Computed values

Calculations on Hf2CTe [P6_3/mmc] with r2SCAN yield a hafnium 5d density of states at the Fermi energy per eV per hafnium atom of 0.30, a carbon 2p density of states at the Fermi energy per eV per carbon atom of 0.039, a tellurium 5s density of states at the Fermi energy per eV per tellurium atom of 0.006 and a tellurium 5p density of states at the Fermi energy per eV per tellurium atom of 0.044.
When BaSiN2 (Cmce) is measured, the band gap is 4.1 eV (powder, diffuse reflectance). With HSE06, we obtain for BaSiN2 [Cmce] a calculated bandgap of 4.12 eV.
Calculations on NiRh4Pt3 [I4/mmm] with r2SCAN + SOC yield an orbital moment μL of Ni for spins parallel to the a axis of 0.046 Bohr magnetons and an orbital moment μL of Rh for spins parallel to the a axis of 0.040 Bohr magnetons.
With HSE06, we obtain for the (010) surface of LuWO4Cl [P-1] (ending in Cl over O, from the bulk band edges) a surface electron affinity (EA) of 4.31 eV.
With r2SCAN, we obtain for YNiSi [Pnma] a modulus of rigidity of 66 GPa and a Young modulus of 167 GPa.
Calculations on Hg2SO4 [P2/c] with r2SCAN+rVV10 yield a minimum sulfur–oxygen bond distance d_min of 1.46 Å and a minimum mercury–oxygen bond distance d_min of 2.20 Å.
With r2SCAN+rVV10, we obtain for ordered MgTe0.75Se0.25 [P-4m2] (for T = 300 K) a lattice thermal conductivity of 10 W m-1 K-1, an isotopically pure lattice thermal conductivity of 11 W m-1 K-1, a lattice contribution to the thermal conductivity with 100 nm grains of 4.8 W m-1 K-1, a lattice heat diffusivity of 8.2 mm²/s, a volumetric heat capacity at constant volume of 1.23 MJ/(m³ K) and an anharmonic phonon linewidth as a percentage of phonon frequency (weighted by heat capacity) of 0.78.
With r2SCAN, we obtain for Ba2ScHO3 [I4mm] a vib. free energy (50 K) of 59 meV/atom, a vib. free energy (100 K) of 57 meV/atom, a vib. free energy (200 K) of 44 meV/atom, a vib. free energy (298 K) of 23 meV/atom, a vib. free energy (600 K) of -78 meV/atom and a vib. free energy (1000 K) of -269 meV/atom.
Experimentally, GaN (P63mc) has a formation enthalpy of -160 kJ/mol (298 K, thermochemical tables). With HSE06+D3, we obtain for rock-salt GaN [Fm-3m] a heat of formation of -0.25 eV atom⁻¹.
With r2SCAN, we obtain for ScZrAu2Ga2 [P-6m2] a scandium 3d density of states at the Fermi energy per eV per scandium atom of 0.94, a zirconium 4d density of states at the Fermi energy per eV per zirconium atom of 1.62, a gold 5d density of states at the Fermi energy per eV per gold atom of 0.13, a gallium 4s density of states at the Fermi energy per eV per gallium atom of 0.017 and a gallium 4p density of states at the Fermi energy per eV per gallium atom of 0.28.
With rVV10, we obtain for BiPTe2S [P2/m] (remark: without LO-TO splitting) a highest optical phonon frequency at Γ of 251 cm-1.
Calculations on Gd_Mg in MgAl2SiN4 [I-42m] with HSE06 (remark: 4f levels left out) yield a (0/+) charge transition level above the VBM of 4.40 eV and a (0/+) charge transition level below the CBM of 0.08 eV.